CuPdRhHf in Pmmm by LDA (remark: doubtful: it includes the strain energy of another functional's geometry) -> formation energy -0.71 eV/atom
Zr6ON2 in Pnnm by r2SCAN -> formation energy -1.55 eV/atom
Ta0.5Nb0.5 in Im-3m, random alloy by r2SCAN -> formation energy 0.00 eV/atom
ThFeC in P42/mmc by r2SCAN -> formation energy -0.27 eV/atom
Mn2Cs5S6 in C2/c by r²SCAN+rVV10 -> formation energy -1.20 eV/atom
GaTi2C in R3m by r2SCAN -> formation energy -0.86 eV/atom
Pt2Rh2V3Ti in Fmmm by r2SCAN -> formation energy -0.61 eV/atom
rhombohedral BiAlO3 in R3c by optB86b-vdW -> formation energy -2.27 eV/atom
ZnPtSrBa in R3m by rev-vdW-DF2 -> formation energy -0.60 eV/atom
WTa2N3 in Amm2 by OFR2 (remark: doubtful: it includes the strain energy of another functional's geometry) -> formation energy -1.03 eV/atom
IrNi2Sr in R-3m by r2SCAN -> formation energy -0.16 eV/atom
AuNb2C in R-3m by r2SCAN -> formation energy -0.46 eV/atom
SnZnCu2S4 in Pmn21 by r2SCAN -> formation energy -0.57 eV/atom [experimental value: SnZnCu2S4 (I-4): formation enthalpy = -467.6 kJ/mol]
YbCmS3 in Cmcm by r2SCAN -> formation energy -2.15 eV/atom
RuCoFeGe in P3m1, superlattice period 3 + 3 by r2SCAN -> formation energy -0.21 eV/atom
D03 CoFe3 by r2SCAN -> formation energy -0.11 eV/atom
Ta21AlCu8Se43 in P3 by r²SCAN+D4 -> formation energy -0.79 eV/atom
Al2PbCaO5 in Cm by WC (remark: doubtful: it includes the strain energy of another functional's geometry) -> formation energy -2.58 eV/atom
Ir2Ga2Sn in P-3m1 by r2SCAN -> formation energy -0.27 eV/atom
AlCuSc2 in P4/mmm by r2SCAN -> formation energy -0.38 eV/atom
Hg3ZnMg4F8 in R-3m by r²SCAN+SOC (remark: doubtful: it includes the strain energy of another functional's geometry) -> formation energy -2.68 eV/atom
Ga3Rh2Co in P4/mmm by r2SCAN -> formation energy -0.55 eV/atom
Ga9Y2Ca in P4/mmm by r2SCAN -> formation energy -0.45 eV/atom
ZrScN in R3m by r2SCAN -> formation energy -1.39 eV/atom
SnAuBa in Pnma by HSE06 -> formation energy -0.70 eV/atom
ZnSrOS in P63mc by r2SCAN -> formation energy -2.05 eV/atom
D023 Al3Hf in I4/mmm by r²SCAN+rVV10, corrected for spin-orbit coupling -> formation energy -0.44 eV/atom [experimental value: formation enthalpy = -148 kJ/mol (at 300 K, by direct drop calorimetry)]
Ta3WAs4 in C2 by PET-OMAD-S (machine-learned potential) -> formation energy -0.43 eV/atom
Ti3Ni5 in Amm2 by r2SCAN (remark: doubtful: it includes the strain energy of another functional's geometry) -> formation energy -0.34 eV/atom
KV2O13I3 in Ima2 by PBE+D3 -> formation energy -1.21 eV/atom
SrFeGe in P4/nmm by r²SCAN+rVV10 -> formation energy -0.33 eV/atom
Ta2Eu2O7 in Cmcm by r2SCAN -> formation energy -3.30 eV/atom